As measured, Na3POS3 (Cmc21) has a volume of 20.36 Å³/atom (diffraction).
Task: estimate the r2SCAN+rVV10 result for orthorhombic sodium trithiophosphate [Cmc21].
Answer: volume 19.8 Å³/atom

Task: estimate the r2SCAN meta-GGA result for monoclinic Pr2Ta2O7Cl2 [C2/m].
Answer: volume 14.9 Å³/atom

Q: What does GGA-PBE give for cubic YSb7 [Pm-3m]?
A: The volume is 30.7 Å³/atom.

Task: estimate the r2SCANh result for triclinic Li3B13N14 [P1].
Answer: volume 9.4 Å³/atom